Simulation summary

Compound, Space group, Case, expt., Functional, Remark, Result
MgFe3Rh4, R-3m, -, -, r2SCAN, -, Mg atomic magnetic moment μ(Mg) -0.05 μ_B
NaSc2SbO6, R3, -, -, SevenNet-0 (machine-learned potential), -, G_VRH 54.78 GPa; E_VRH 142.6 GPa; C11 212.6 GPa; C12 101.1 GPa; C13 69.26 GPa; C33 181.7 GPa
NiCo2Sn2, Pmma, -, -, r2SCAN, -, electronic density of states near the Fermi level (within about 0.2 eV) 0.596 states/eV per atom; spin polarization around the Fermi energy -19.04 %; largest atomic spin magnetic moment 0.882 μ_B
Cu2ZnO4, I41/a, -, -, PBEsol, -, E_form -0.70 eV per atom
SrMgPd2, R-3m, -, -, r2SCAN, -, NN Mg–Pd separation 2.67 angstrom; NN Sr–Pd separation 3.11 angstrom
Sr5AgZn2, I4/mcm, -, -, r2SCAN, -, occupation n_4d per Ag atom 9.9; Ag 4d-band center vs. EF (occupied states) -4.75 eV; occupation n_3d per Zn atom 10; Zn 3d-band center vs. EF (occupied states) -7.30 eV
SrTeO3, R-3, -, -, r2SCAN, -, incompressibility 40 GPa
ilmenite NaSbO3, R-3, -, -, r2SCAN, -, ab-plane effective electron mass 0.37 mₑ; c-axis electron effective mass 0.57 mₑ
KLi2As, Pmmn, -, -, LDA, -, E_form -0.63 eV per atom
Pd4Au5, -, "(001) film, about 12 Å thick ({100} on the underlying cubic axes)", -, HSE12, -, WF 5.16 eV
Ag2SiTe3, Cc, "Si vacancy, in the growth that favours it most", -, r2SCAN+rVV10 with HSE06 band edges, -, energy of defect formation with the Fermi level at the gap centre 0.95 eV
Sc2CuGa, P4/mmm, -, -, r2SCAN, -, incompressibility 91 GPa
MnFeRuSi, F-43m, -, -, r2SCAN, -, σ_abs/V for a small spherical nanoparticle in water at λ = 400–700 nm 9.0 μm²/μm³; σ_abs/V for a small spherical nanoparticle in water at λ = 700–1350 nm 4.9 μm²/μm³
La2IrPtZn, P4/nmm, -, -, r2SCAN, -, single-crystal elastic constant C11 115 GPa; single-crystal elastic constant C12 68.0 GPa; single-crystal elastic constant C13 56.9 GPa; single-crystal elastic constant C33 97.5 GPa; single-crystal elastic constant C44 26.2 GPa; single-crystal elastic constant C66 23.4 GPa
C48H20Cl4, P-1, 4 GPa, "C48H20Cl4 (P-1) at ambient pressure: volume = 10.75 Å³/atom (200 K, diffraction)", PET-MAD-S 1.6+D3(BJ) (machine-learned potential), -, volume per atom 8.7 Å³/atom
SmCu4Ag, F-43m, -, -, r2SCAN, -, E_form -0.21 eV per atom
La6Ru2PtCl3, C2/m, -, -, r2SCAN+rVV10, -, unscreened Drude plasma energy 2.65 eV; minimum unscreened plasma energy over polarizations 0.81 eV; lowest plasmon energy 11.05 eV; solar absorptance of an opaque sample 58 %; visible light transmittance of a 10 nm film 39 %; spectral extent of optical hyperbolicity 0.10 eV
Cs2TlYBr6, P21/c, -, -, r2SCAN+rVV10, -, volume per atom 39.2 Å³/atom
MnV2O6, P42/mnm, -, -, r2SCAN+U, without LO-TO splitting, highest phonon wavenumber at q = 0 (without LO–TO splitting) 774 cm-1
B13Co77Ti10 glass, -, -, -, r2SCAN, a learned potential made the glass; this method failed its lab check, κph at 300 K 0.93 W m-1 K-1
TiO2-II, Pbcn, (111) surface, "TiO2 (anatase, I41/amd): surface ionisation energy = 7.3 eV (valence band maximum relative to vacuum)", r2SCAN+rVV10, -, VBM depth below vacuum 7.55 eV
RbPbGaTe3, Cmcm, -, -, r2SCAN+rVV10, -, avg. Bader vol. (Rb) 29.9 Å^3; avg. Bader vol. (Pb) 26.4 Å^3; avg. Bader vol. (Ga) 18.2 Å^3; avg. Bader vol. (Te) 47.3 Å^3
Na2BeB2O5, C2/c, electrons in the conduction band, -, r2SCAN+SOC, -, "Seebeck coefficient (1e+18 cm⁻³ doping, 600 K) -510 uV/K; Seebeck coefficient (1e+19 cm⁻³ doping, 600 K) -314 uV/K; Seebeck coefficient (1e+20 cm⁻³ doping, 600 K) -136 uV/K"
zinc blende GaAs, -, B substituting for Ga neighboring Cu substituting for Ga (B_Ga–Cu_Ga), -, HSE06, -, E_bind (energy released on pairing) for B_Ga^0 + Cu_Ga^0 ⇌ (B_Ga–Cu_Ga)^0 0.08 eV; E_bind (energy released on pairing) for B_Ga^0 + Cu_Ga^- ⇌ (B_Ga–Cu_Ga)^- 0.12 eV; E_bind (energy released on pairing) for B_Ga^0 + Cu_Ga^2- ⇌ (B_Ga–Cu_Ga)^2- 0.04 eV